Q: What does r2SCAN shifted to the HSE06 gap give for VSe (P6$_{3}$/mmc)?
A: The direct-transition absorption onset at α = 1 × 10⁴ cm⁻¹ is 3.01 eV, the calculated energy difference ΔE (absorption onset minus band gap) is 0.31 eV, the direct-transition absorption onset at α = 10 × 10⁴ cm⁻¹ is 3.08 eV, the α at 589 nm (direct transitions only) is 0.00 per μm and the theoretical maximum power conversion efficiency of a 0.5 μm thick solar cell from direct absorption is 4.0 %.

Task: estimate the HSE06 hybrid DFT result for BaY2Te4 (Pnma).
Answer: volume per atom 35.6 Å^3/atom
Experimentally, it has a volume of 34.95 Å³/atom (diffraction).

Q: What does r2SCAN meta-GGA give for Ra$_{2}$OsO$_{6}$H (Cm)?
A: The Os 5d orbital occupancy per atom is 4.9, the centroid of the occupied Os 5d PDOS (E$_{VBM}$ = 0) is -6.32 eV, the O 2p orbital occupancy per atom is 5.0, the centroid of the occupied O 2p PDOS (E$_{VBM}$ = 0) is -3.62 eV, the H 1s orbital occupancy per atom is 0.3 and the centroid of the occupied H 1s PDOS (E$_{VBM}$ = 0) is -6.95 eV.

Q: What does HSE06 hybrid DFT give for the (310) surface of Bi12SiO20 (I23) (ending in Bi (out of Bi2O3) over half a plane of O, 3 O, half a plane of O, O, BiO3 (out of Bi2O3) and Bi2O, from the bulk band edges)?
A: The surface ionization energy is 5.75 eV.

Q: What does r2SCAN+rVV10 give for BiInBa$_{2}$As (P2$_{1}$/m)?
A: The Bi quadrupolar coupling constant C$_{Q}$ (absolute value) is 422 MHz, the highest nuclear quadrupole resonance frequency of bismuth is 68.8 MHz, the principal EFG component V$_{zz}$ at the As site is 15.4 ×10²¹ V/m², the arsenic electric field gradient (EFG) asymmetry parameter is 0.44, the As quadrupolar coupling constant C$_{Q}$ (absolute value) is 116 MHz and the highest nuclear quadrupole resonance frequency of arsenic is 59.9 MHz.

Q: What does r2SCAN meta-GGA give for amorphous Co$_{0.68}$Y$_{0.22}$B$_{0.1}$ (remark: a learned potential made the glass)?
A: The mass per unit volume is 6.948 g/cm3 and the energy of formation is -0.013 eV/atom.

Q: What does r2SCAN meta-GGA give for Ni$_{5}$La$_{2}$C$_{3}$ (P4/mbm)?
A: The volume per atom is 13.8 Å^3/atom.
Experiment gives it a volume of 13.98 Å³/atom (diffraction).

Task: estimate the HSE06 hybrid DFT result for C$_{10}$H$_{24}$N$_{2}$NiO$_{6}$ (C2).
Answer: calculated E$_{gap}$ 5.56 eV

Q: What does r2SCAN meta-GGA give for Rh$_{2}$RuMg$_{2}$Sc$_{5}$ (P4/mbm)?
A: The ω$_{p}$ is 1.90 eV, the r.m.s. Fermi speed is 2.12 ×10⁵ m/s, the ρλ is 35.9 ×10⁻¹⁶ Ω m², the minimum plasma frequency is 1.43 eV, the maximum plasma frequency is 2.60 eV and the ρλ product along the best axis is 24.8 ×10⁻¹⁶ Ω m².

Q: What does r2SCAN meta-GGA give for WCo3 (I4/mmm)?
A: The formation enthalpy is 0.14 eV/atom.

Q: What does r2SCAN+rVV10 give for Cs$_{2}$S$_{3}$ (Cmc2$_{1}$) (remark: without LO-TO splitting)?
A: The maximum zone-center phonon frequency (no LO-TO splitting) is 465 cm-1.

Q: What does r2SCAN meta-GGA give for Fe$_{2}$SrBa$_{3}$Se$_{9}$ (P3m1) (remark: not the ground state)?
A: The net spin moment is 0.00 Bohr magnetons per atom.

Task: estimate the HSE06 hybrid DFT result for MgLaCo2P2 (P-3m1).
Answer: volume per atom 15.4 Å^3/atom

Q: What does rev-vdW-DF2 give for AuYS$_{2}$ (C2/m) (at the lattice parameters of YAuSe$_{2}$)?
A: The calculated minimum direct energy gap is 2.247 eV.

Task: estimate the r2SCAN+SOC result for holes in the valence band of SrSbSe$_{2}$F (P4/nmm) (remark: The undoped crystal's own electrons and holes change the coefficient by 10 μV/K or more up to 10¹⁹ per cm³ at 300 K, up to 10¹⁹ at 600 K and up to 10²⁰ at 900 K, and the second set's often at heavier doping and lower temperature too. Those values, of which some even have their sign reversed, hang on the gap, and on giving electrons and holes the same relaxation time. r2SCAN usually makes a gap too narrow. HSE06 gives these bands a gap of 0.06 eV).
Answer: Seebeck coefficient α for a doping density of 1e+18/cm³ at 300 K 37 μV K⁻¹, Seebeck coefficient α for a doping density of 1e+19/cm³ at 300 K 96 μV K⁻¹ and Seebeck coefficient α for a doping density of 1e+20/cm³ at 300 K 39 μV K⁻¹

Q: What does r2SCAN meta-GGA give for Al$_{2}$Hf$_{2}$Sc (P4/mbm)?
A: The avg. Bader vol. (Sc) is 13.3 Å³, the avg. Bader vol. (Hf) is 20.9 Å³ and the avg. Bader vol. (Al) is 22.7 Å³.

Q: What does r2SCAN meta-GGA give for a (121) slab of Ga$_{3}$Ti$_{2}$ (P4/m) (top layer Ga3Ti2, then Ga3Ti2)?
A: The work function φ is 4.37 eV.

Task: estimate the r2SCAN meta-GGA result for AlFe$_{4}$Y (F-43m).
Answer: fraction of the positive contribution to thermal expansion canceled by modes with negative Grüneisen parameters at 300 K (r2SCAN) 0.00 % and r2SCAN full-QHA average linear CTE at 300 K 12.0 10⁻⁶/K

Task: estimate the DFT (PBEsol) result for In$_{2}$Au (Fm-3m) (-0.8% strain applied along the [111] axis) (remark: without LO-TO splitting).
Answer: maximum zone-center phonon frequency (no LO-TO splitting) 122 cm-1

Task: estimate the r2SCAN meta-GGA result for Sc4Rh2PtSn (R-3m).
Answer: Sc 3d orbital occupancy per atom 1.8, centroid of the occupied Sc 3d PDOS (E$_{F}$ = 0) -2.59 eV, Rh 4d orbital occupancy per atom 8.5, centroid of the occupied Rh 4d PDOS (E$_{F}$ = 0) -2.51 eV, Pt 5d orbital occupancy per atom 9.0 and centroid of the occupied Pt 5d PDOS (E$_{F}$ = 0) -4.08 eV

Q: What does r2SCAN meta-GGA give for Zn$_{4}$Au$_{3}$Pt$_{2}$ (C2/m)?
A: The ρλ product along the least favorable axis is 15.2 ×10⁻¹⁶ Ω m².

Task: estimate the r2SCAN+rVV10 result for amorphous Se$_{0.44}$Ge$_{0.27}$As$_{0.23}$S$_{0.06}$ (remark: a learned potential made the glass).
Answer: high-frequency dielectric constant 7.83 and static dielectric constant 11.1

Task: estimate the r2SCAN+rVV10 result for the Mössbauer signal from 189Os nuclei in OsPbLi$_{2}$Cl$_{8}$ (P-1).
Answer: Os isomer shift relative to a ¹⁸⁹Ir source 1.01 mm/s

Q: What does DFT (PBEsol) give for SnPdU (P6/mmm)?
A: The volume per atom is 20.0 Å^3/atom.

Q: What does r2SCAN meta-GGA give for L12 CrPt3 (Pm-3m)?
A: The density of electronic states g(E) within roughly 0.4 eV on either side of the Fermi level is 1.105 states/eV per atom, the spin polarization P close to the Fermi level is 49.58 % and the largest local spin magnetic moment μ$_{spin}$ is 3.140 μB.
As measured, it has an ordered moment of 2.88 μB (for Cr, polarized neutron diffraction).

Q: What does r2SCAN meta-GGA give for SnZn$_{4}$Au$_{3}$La$_{2}$ (P-4m2)?
A: The K$_{0}$ is 90 GPa.

Task: estimate the r2SCAN+rVV10 result for TiAsTe4 (C2/m).
Answer: energy per unit area required to peel a layer from the bulk 22.3 meV/Å^2, exfoliation energy E$_{exf}$ 101 meV atom⁻¹, N(E$_{F}$) of the monolayer 0.35 per eV per atom, work function of the layer 5.29 eV and layer height h from lowest to highest nucleus 3.36 Å

Q: What does HSE06 hybrid DFT give for Co3O4 (Fd-3m)?
A: The calculated minimum direct band gap is 3.54 eV.

Q: What does r2SCAN meta-GGA give for IrLaGeP (P4/nmm)?
A: The volume-normalized absorption cross section of a small nanosphere in water (400–700 nm) is 9.6 μm²/μm³ and the volume-normalized absorption cross section of a small nanosphere in water (700–1350 nm) is 3.8 μm²/μm³.

Q: What does r2SCAN+rVV10 give for AuSeO$_{3}$Cl (P-1)?
A: The hole DOS mass m$_{dh}$ is 8.1 m0, the valence-band effective DOS at 300 K is 5.8e+20 cm^-3 and the energy separation between the two highest valence bands is 0.00 eV.

Task: estimate the r2SCAN with HSE06 band edges result for Hg vacancy in Hg2Ge2AsP3 (C2) (in the growth that favours it most) (remark: further charges may be stable).
Answer: midgap formation energy 1.45 eV

Q: What does PET-OMat-S (machine-learned potential) give for ordered In$_{0.75}$Al$_{0.25}$Sb (I-42m) (remark: without LO-TO splitting)?
A: The maximum zone-center phonon frequency (no LO-TO splitting) is 281 cm-1.